formula, symmetry, case, theory, result, observed
lonsdaleite Si, -, -, PBEsol, bulk modulus B 94 GPa, Si (Fd-3m): bulk modulus = 98.8 GPa (300 K)
WMoNSi, Pmm2, -, SevenNet-0 (machine-learned potential), atomic volume 13.2 A^3/atom, -
KBa2NPo, Cmcm, -, r2SCAN+rVV10, net magnetic moment μ 0.00 μB/atom, -
TlMo₃Se₃, P6₃/m, -, r2SCAN+rVV10, density 7.73 g cm⁻³; cohesive energy of the solid 4.64 eV atom⁻¹, -
Li₇BiO₆, R3, -, HSE06, computed band gap 3.78 eV, -
Mg2Si, Fm-3m, -, GW (G0W0 from PBE), computed band gap 0.56 eV, band gap = 0.77 eV (extrapolated to 0 K)
Cs₂AgCrCl₆, P3̄m1, -, r2SCAN+U+rVV10, E_form -1.68 eV atom⁻¹, -
Cs₂PtTe₂, Immm, start: HSE06, GW (G0W0 from HSE06), computed band gap 2.28 eV, -
K2LiInAs2, Cmce, temperature: 300, r²SCAN, "lattice thermal conductivity along the most conductive direction at 300 K (BTE, r2SCAN) 2.16 W/mK; lattice contribution to the thermal conductivity at 300 K (directional average, single isotope per element, r2SCAN + BTE) 1.76 W/mK; Γ_4ph/Γ_total of heat-carrying phonons at 300 K (r2SCAN, BTE) 7 %; cutoff MFP giving half of the total lattice thermal conductivity at 300 K by the BTE with the r2SCAN meta-GGA 23.2 nm", -
SiPCl, Pmn2₁, -, r2SCAN+D4, atomic volume 22.9 A^3/atom, -
anatase TiO₂, -, +1% isotropic strain within the (001) plane, PBEsol, lowest zone-centre optic mode frequency (negative when imaginary) 121.5 cm^-1; average lattice thermal conductivity at 300 K 8.075 W/mK; κph(300 K) perpendicular to the c axis 9.626 W/mK; κL along the c axis at 300 K 4.975 W/mK; average lattice thermal conductivity of the isotopically pure crystal at 300 K 8.096 W/mK, "TiO2 (I41/amd): thermal conductivity = 13.9 W/(m K) (film, 345 nm, in the basal plane, 295 K, beam-offset time-domain thermoreflectance), thermal conductivity = 4.3 W/(m K) (film, 345 nm, along c, 295 K, time-domain thermoreflectance); TiO2 (anatase, I41/amd): thermal conductivity = 5.7 W/(m K) (300 nm polycrystalline sputtered film, through-thickness, electrical conductivity below 3 S/m, pulsed light heating thermoreflectance)"
KNi₄F₁₂, R3, -, r2SCAN+U, maximum magnetic moment on an individual atom 1.65 μ_B; saturation magnetization 0.24 T; energy of the lowest non-ferromagnetic order relative to the ferromagnetic state 12 meV per magnetic atom, -
wurtzite CdS, P63mc, -, PBE+D3(BJ), elastic stiffness c33 89.43 GPa; elastic stiffness c44 13.49 GPa; Poisson's ratio from the Hill-averaged bulk and shear moduli 0.376; longitudinal sound speed in the polycrystalline material 4.088 km/s; polycrystalline shear wave velocity 1.824 km/s; Debye temperature from elastic wave velocities 207.8 K, "C33 = 93.8 GPa, C44 = 15 GPa (greenockite, 298 K), Poisson's ratio = 0.364 (isotropic average of measured elastic constants), longitudinal speed of sound = 4.5 km/s (300 K), transverse speed of sound = 1.79 km/s, Debye temperature = 215 K (hexagonal)"
TlBiS₂, R3̄m, -, r2SCAN with spin-orbit coupling, "r2SCAN spin splitting at the valence band maximum 0.000 meV; r2SCAN-calculated Rashba SOC parameter α of the VB edge 0.00 eV Å; conduction-band-edge spin splitting calculated with r²SCAN 0.000 meV; αR (CBM, r2SCAN) 0.00 eV Å; valley splitting at the valence band maximum (r2SCAN) 0.000 meV", -
D022 VAl3, I4/mmm, -, PBEsol, atomic volume 14.4 A^3/atom, -
NaBiTi₂O₆, R3, -, r2SCANh, atomic volume 11.7 A^3/atom, -
CdZn₂S₃, Imm2, "+1% (100) biaxial strain, out-of-plane dimension fixed", PBE, low-frequency dielectric constant 10.1, -
LiLuO₂, I4₁/amd, -, HSE06, computed lowest direct bandgap 5.90 eV, -
zinc-blende AlAs, F4̄3m, "ε_[110] = -1.5%, uniaxial", HSE06@PBE, computed band gap 1.97 eV, unstrained AlAs (F-43m): band gap = 2.16 eV (approximate)
ZnTe, F-43m, -0.5% biaxial strain in the (001) plane, PBE, atomic volume 29.4 A^3/atom, unstrained ZnTe (F-43m): volume = 28.22 Å³/atom (diffraction)
NaInTi₂O₆, Pmc2₁, -, "r2SCAN, on the structure from r2SCAN, of the electrons alone, at long wavelengths", r2SCAN refractive index 2.368; r2SCAN birefringence 0.058, -
wollastonite-type CaGeO₃, -, -, HSE06, computed lowest direct bandgap 5.59 eV, -
AuCu3-type LaSn₃, -, -, PET-OMAD-S (machine-learned potential), G_Hill 16.51 GPa; E_VRH 45.28 GPa; elastic stiffness c11 67.58 GPa; elastic stiffness c12 53.94 GPa; elastic stiffness c44 29.41 GPa; highest Γ-point phonon frequency of the simulation cell 139.4 cm^-1, "Young's modulus = 64 GPa (nanoindentation), C11 = 70.5 GPa (295 K, inelastic neutron scattering), C12 = 42 GPa (295 K, inelastic neutron scattering), C44 = 33.5 GPa (295 K, inelastic neutron scattering)"
Hf2SbN2, P-3m1, -, r²SCAN, density 10.24 g cm⁻³; cohesive energy of the solid 6.44 eV atom⁻¹; total density of states (TDOS) at EF 0.23 per eV per atom, -